Simulation summary

## ZnPdF4 (space group C2/c)
r2SCAN results
bulk modulus K: 96 GPa

## VW (space group Imma)
r2SCAN results
bulk modulus K: 254 GPa

## Ti3TcO8 (space group C222)
r2SCAN results
bulk modulus K: 190 GPa

## La2Pt4In3 (space group Cmce)
r2SCAN results
bulk modulus K: 115 GPa

## Ba2CaMg16 (space group R3m)
r2SCAN results
bulk modulus K: 31 GPa

## HfO2 (space group Pbca)
r2SCAN results
bulk modulus K: 225 GPa
expt.: bulk modulus = 220 GPa (at room temperature, by x-ray diffraction under pressure)

## AgBiOF2 (space group Cmcm)
r2SCAN results
bulk modulus K: 76 GPa

## ScMgAg (space group P-62m)
r2SCAN results
bulk modulus K: 69 GPa